Measurements on NiAl (Pm-3m) find a shear modulus of 70 GPa (single crystal, aggregate average of measured single-crystal constants), a Young's modulus of 188 GPa (B2, polycrystal, 298 K, stoichiometric) and a Poisson's ratio of 0.31 (CsCl type (B2)). Calculations on B2 nickel monoaluminide with EAM (force field) yield a Voigt–Reuss–Hill shear modulus of 67.58 GPa, a Hill-averaged Young's modulus of 177.9 GPa, a total energy with respect to the CuPt structure type of -219.9 meV/atom, a Poisson's ratio (Voigt–Reuss–Hill average) of 0.316, a polycrystalline longitudinal elastic wave velocity vl of 6.338 km s⁻¹ and a transverse acoustic velocity vT in polycrystalline form of 3.285 km s⁻¹. Calculations on As2 In6 P3 Sb1 (P-4m2) with PBEsol yield a Voigt–Reuss–Hill shear modulus of 26.87 GPa, a Hill-averaged Young's modulus of 69.80 GPa, an elastic stiffness constant C11 of 98.53 GPa, an elastic stiffness constant C12 of 29.82 GPa, an elastic stiffness constant C13 of 45.65 GPa and an elastic stiffness constant C33 of 81.57 GPa. Calculations on Br1 O1 Tl1 (Pmmn) with PBEsol+D3(BJ) yield a Voigt–Reuss–Hill shear modulus of 17.81 GPa, a Hill-averaged Young's modulus of 47.13 GPa and a Poisson's ratio (Voigt–Reuss–Hill average) of 0.323. Calculations on Au1 La1 Si1 Zn2 (Imm2) with SevenNet-0 (machine-learned potential) yield a Voigt–Reuss–Hill shear modulus of 19.06 GPa, a Hill-averaged Young's modulus of 53.28 GPa, a Poisson's ratio (Voigt–Reuss–Hill average) of 0.398, a polycrystalline longitudinal elastic wave velocity vl of 3.668 km s⁻¹, a transverse acoustic velocity vT in polycrystalline form of 1.510 km s⁻¹ and a θD^el of 188.5 K. Calculations on Ta3Si5C8 (P3m1) with PET-OMat-S (machine-learned potential) yield a Voigt–Reuss–Hill shear modulus of 99.14 GPa, a Hill-averaged Young's modulus of 253.9 GPa, an elastic stiffness constant C11 of 358.8 GPa, an elastic stiffness constant C12 of 95.37 GPa, an elastic stiffness constant C13 of 109.0 GPa and an elastic stiffness constant C33 of 394.2 GPa. With LDA, we obtain for In2AlPSb2 (Cm) a Voigt–Reuss–Hill shear modulus of 29.16 GPa, a Hill-averaged Young's modulus of 74.73 GPa, a Poisson's ratio (Voigt–Reuss–Hill average) of 0.281, an empirically predicted hardness HV of 4.403 GPa and a polycrystalline longitudinal elastic wave velocity vl of 4.321 km s⁻¹. Calculations on YScCO (R-3m) with PBEsol yield a Voigt–Reuss–Hill shear modulus of 71.59 GPa, a Hill-averaged Young's modulus of 183.8 GPa, an elastic stiffness constant C11 of 243.9 GPa, an elastic stiffness constant C12 of 77.14 GPa and an elastic stiffness constant C13 of 96.50 GPa. Calculations on Ta3Ti3Ge2Si (P-62m) with PET-OMat-S (machine-learned potential) yield a Voigt–Reuss–Hill shear modulus of 88.84 GPa, a Hill-averaged Young's modulus of 226.7 GPa, an elastic stiffness constant C11 of 288.1 GPa, an elastic stiffness constant C12 of 103.4 GPa, an elastic stiffness constant C13 of 126.1 GPa and an elastic stiffness constant C33 of 231.0 GPa. Calculations on Br1 Ca1 Cs1 O6 Sr1 (R3) with SevenNet-l3i5 (machine-learned potential) yield a Voigt–Reuss–Hill shear modulus of 23.80 GPa, a Hill-averaged Young's modulus of 62.77 GPa, an elastic stiffness constant C11 of 99.63 GPa, an elastic stiffness constant C12 of 49.75 GPa, an elastic stiffness constant C13 of 36.43 GPa and an elastic stiffness constant C33 of 80.66 GPa. With PET-OMAD-S (machine-learned potential), we obtain for C3 Nb4 Ti2 (P-3m1) a Voigt–Reuss–Hill shear modulus of 64.83 GPa, a Hill-averaged Young's modulus of 172.5 GPa, an elastic stiffness constant C11 of 341.3 GPa, an elastic stiffness constant C12 of 90.88 GPa, an elastic stiffness constant C13 of 93.23 GPa and an elastic stiffness constant C33 of 292.1 GPa. Calculations on In2 Mn3 Si1 (Cmmm) with r2SCAN (remark: doubtful: the cells may differ in a second way, such as a distortion that only some of them made, so their differences needn't come from the stated change) yield a Voigt–Reuss–Hill shear modulus of 39.29 GPa, a Hill-averaged Young's modulus of 101.5 GPa and a largest on-site spin moment of 3.269 μ_B. Calculations on ordered Rb0.5Na0.5Mg0.75Cd0.25Bi (Fmm2) with PBEsol yield a Voigt–Reuss–Hill shear modulus of 9.33 GPa, a Hill-averaged Young's modulus of 23.71 GPa, a frequency of the highest optical mode at Γ in the computed cell of 251.0 cm^-1, an enthalpy of mixing ΔH_mix from the P4mm end members RbNaMg2Bi2 and RbNaCd2Bi2 of -3.860 meV/atom, a Poisson's ratio (Voigt–Reuss–Hill average) of 0.270 and a polycrystalline longitudinal elastic wave velocity vl of 2.387 km s⁻¹.